Formation energy, by material and method

YbSn3 (Pm-3m)
- calculated, DFT-PBEsol: -0.547 eV/atom
- calculated, SevenNet-l3i5 (machine-learned potential): -0.431 eV/atom
- calculated, DFT (r2SCAN): -0.418 eV/atom
- expt.: -45.86 kcal/mol, or -0.4972 eV/atom (formation enthalpy, AuCu3 type, 298 K, DTA)
- expt.: -42.1 kcal/mol, or -0.4564 eV/atom (formation enthalpy, AuCu3 type)

Mg5Pd2 (P63/mmc)
- calculated, DFT (r2SCAN): -0.468 eV/atom
- expt.: -328 kJ/mol, or -0.485 eV/atom (formation enthalpy, Mg5Pd2 intermetallic, 298 K, solution calorimetry in liquid Al)

marcasite-type CoTe2
- calculated, r2SCAN+rVV10: -0.192 eV/atom
- calculated, DFT (LDA): -0.203 eV/atom
- calculated, DFT (r2SCAN): -0.167 eV/atom
- expt.: -19.5 kcal/mol, or -0.282 eV/atom (formation enthalpy, measured at 603-723 K, corrected to 298 K with estimated heat capacity change, emf cell)

K2S2O6 (P321)
- calculated, DFT (r2SCAN): -1.776 eV/atom
- calculated, r2SCAN+rVV10: -1.812 eV/atom
- expt.: -413.6 kcal/mol, or -1.794 eV/atom (formation enthalpy, 298 K)
- expt.: -1736.7 kJ/mol, or -1.8 eV/atom (formation enthalpy, K1_1 type, 298 K)
- expt.: -418.62 kcal/mol, or -1.8153 eV/atom (formation enthalpy, 298 K)

HfPd (Cmcm)
- calculated, DFT-PBEsol: -0.677 eV/atom
- calculated, DFT-PBE: -0.663 eV/atom
- calculated, DFT (r2SCAN): -0.684 eV/atom
- expt.: -134.8 kJ/mol, or -0.6986 eV/atom (formation enthalpy, high-temperature mixing calorimetry at 1400 K)

berthierite (FeSb2S4) (Pnma)
- calculated, DFT (LDA): -0.337 eV/atom
- calculated, DFT (r2SCAN): -0.342 eV/atom
- calculated, DFT-PBE: -0.223 eV/atom
- expt.: -256.2 kJ/mol, or -0.3793 eV/atom (formation enthalpy, 298.15 K, critical compilation of equilibrium and calorimetric data)

α-Na2B4O7
- calculated, hybrid DFT (HSE06): -2.457 eV/atom
- calculated, PBE0: -2.458 eV/atom
- calculated, DFT (LDA): -2.628 eV/atom
- expt.: -777.7 kcal/mol, or -2.594 eV/atom (formation enthalpy, 298 K, crystalline)

ilmenite-type NaMnCl3
- calculated, hybrid DFT (HSE06): -1.751 eV/atom
- calculated, DFT (r2SCAN): -1.819 eV/atom
- calculated, DFT-PBEsol: -1.375 eV/atom
- expt.: -214.5 kcal/mol, or -1.86 eV/atom (formation enthalpy, 298 K, solution calorimetry)

blue gold (AuIn2)
- calculated, DFT-PBE: -0.243 eV/atom
- calculated, PBE0: -0.274 eV/atom
- calculated, DFT (r2SCAN): -0.312 eV/atom
- expt.: -18 kcal/mol, or -0.26 eV/atom (formation enthalpy, 298.15 K)

vacancy-ordered double perovskite Cs2MoCl6 (Fm-3m)
- calculated, r2SCAN+U: -1.733 eV/atom
- calculated, DFT-PBE: -1.51 eV/atom
- expt.: -1512 kJ/mol, or -1.741 eV/atom (formation enthalpy, single crystal, 298 K)

cubic (NH4)2SiF6
- calculated, rev-vdW-DF2: -1.645 eV/atom
- expt.: -629.7 kcal/mol, or -1.606 eV/atom (formation enthalpy, 298 K)

alpha-MnSe
- calculated, hybrid DFT (HSE06): -1.028 eV/atom
- calculated, DFT (r2SCAN): -0.9 eV/atom
- calculated, DFT-PBE: -0.364 eV/atom
- expt.: -160 kJ/mol, or -0.85 eV/atom (formation enthalpy, powder, vapour decomposition)
- expt.: -156.5 kJ/mol, or -0.8109 eV/atom (formation enthalpy, powder, 298 K, Knudsen effusion at 1414-1628 K)
- expt.: -171.5 kJ/mol, or -0.8887 eV/atom (formation enthalpy, α, 298.15 K)
- expt.: -155.6 kJ/mol, or -0.8063 eV/atom (formation enthalpy, cubic, 298 K)

UAs2 (P4/nmm)
- calculated, PBE0: -1.11 eV/atom
- calculated, DFT (r2SCAN): -0.888 eV/atom
- calculated, DFT-PBE: -0.662 eV/atom
- expt.: -252 kJ/mol, or -0.8706 eV/atom (formation enthalpy, 298 K)
- expt.: -251 kJ/mol, or -0.8671 eV/atom (formation enthalpy, 298 K)

rock-salt TiC (Fm-3m)
- calculated, hybrid DFT (HSE06): -0.977 eV/atom
- calculated, DFT (r2SCAN): -0.98 eV/atom
- calculated, DFT-PBEsol: -0.909 eV/atom
- expt.: -184.5 kJ/mol, or -0.9561 eV/atom (formation enthalpy, 298 K)
- expt.: -184.6 kJ/mol, or -0.9567 eV/atom (formation enthalpy)

K2S2O5 (P21/m)
- calculated, hybrid DFT (HSE06): -1.605 eV/atom
- calculated, MACE-MPA-0 (machine-learned potential): -1.738 eV/atom
- calculated, DFT (r2SCAN): -1.694 eV/atom
- expt.: -362.6 kcal/mol, or -1.747 eV/atom (formation enthalpy, 298 K)

vysotskite (PdS) (P42/m)
- calculated, DFT-PBE: -0.38 eV/atom
- calculated, DFT-PBEsol: -0.436 eV/atom
- calculated, DFT (r2SCAN): -0.467 eV/atom
- expt.: -75 kJ/mol, or -0.389 eV/atom (formation enthalpy)
- expt.: -18 kcal/mol, or -0.39 eV/atom (formation enthalpy, 298 K)